r2SCAN gives BaPrTcN4 [#11] an E_f of -0.94 eV per atom.

HSE06 gives cerium oxytelluride (Ce2O2Te) [#164] a volume of 21.7 Å³ per atom. Experimentally, Ce2O2Te (I4/mmm) has a volume of 21.57 Å³/atom (diffraction).

r2SCAN+rVV10 gives C12H12Cl4N2O4 [C2/c] an electron effective mass m* of 14.00 m_0.

r2SCAN predicts that ordered Ta2.5Nb0.5Mn2 [#123] has an interband part of Im ε(ω) at a photon energy of 0.5 eV of 39, an interband part of Im ε(ω) at a photon energy of 0.75 eV of 22, an interband part of Im ε(ω) at a photon energy of 1 eV of 28, an interband part of Im ε(ω) at a photon energy of 1.25 eV of 33, an interband part of Im ε(ω) at a photon energy of 1.5 eV of 31 and an interband part of Im ε(ω) at a photon energy of 2 eV of 31.

r2SCAN+rVV10 predicts that C20H14Cl6Hg3N4 [#2] has an average partial charge on mercury by Bader partitioning of 0.91 e, an average partial charge on carbon by Bader partitioning of 0.16 e, an average partial charge on nitrogen by Bader partitioning of -1.06 e, an average partial charge on hydrogen by Bader partitioning of 0.09 e and an average partial charge on chlorine by Bader partitioning of -0.52 e.

r2SCAN+rVV10 predicts that Fm-3m CaS(100) on P-3m1 CaCd2Sb2(0001) has a work per unit area to separate the interface into two free surfaces of 0.695 J m⁻², a shortest distance across the interface of 2.67 angstrom and an interface dipole of -0.918 eV.

r2SCAN predicts that W2MoCo [#166] has a volume of 14.9 Å³ per atom.

WC gives Sr2TaNbO6 [Fm-3m] a calculated band gap of 0.00 eV.

optB88-vdW gives Ga2AlB2N5 [#44] a volume of 9.0 Å³ per atom.

r2SCAN predicts that V2W3C2N3 [#187] has a calculated band gap of 0.00 eV.

r2SCAN gives Hf2NbC3 [#164] a ΔSC of 0.47 meV, a superconducting gap spread of 34 %, a London length λL of 51 nm, a superconducting coherence length of 190 nm, an electronic heat capacity coefficient renormalised by electron-phonon coupling of 5.4 mJ/(K² mol of formula units) and a sum of the spin-up and spin-down DOS at the Fermi energy of 0.25 per eV per atom.

r2SCAN+rVV10 with HSE06 band edges gives cubic PbS(100) on a cubic CrN(100) substrate a valence-band offset (film minus the substrate) of -0.0226 eV and a conduction-band offset (film minus the substrate) of -1.20 eV.

r2SCAN predicts that the (11-20) surface of BaLaNO [R3m] (11.3 Å film) has a calculated lowest direct bandgap of 1.284 eV.

r2SCAN+rVV10 with HSE06 band edges gives a F-for-Te substitution in InAlTe3 [#9] (Wyckoff position 4a at (0.39, 0.43, 0.65), chemical potentials most favourable to the defect) a defect formation energy with EF halfway between the VBM and CBM of 1.40 eV.

r2SCAN with HSE06 band edges gives a Li-for-Sr substitution in Sr3GaN3 [#176] (Δμ at the growth limit of lowest defect ΔHf) a defect formation energy with EF halfway between the VBM and CBM of 2.43 eV.

r2SCAN predicts that SrAu4In6 [#121] has a 400–700 nm absorption cross section per volume of a sphere in water in the small-particle limit of 15 μm²/μm³ and a 700–1350 nm absorption cross section per volume of a sphere in water in the small-particle limit of 3.2 μm²/μm³.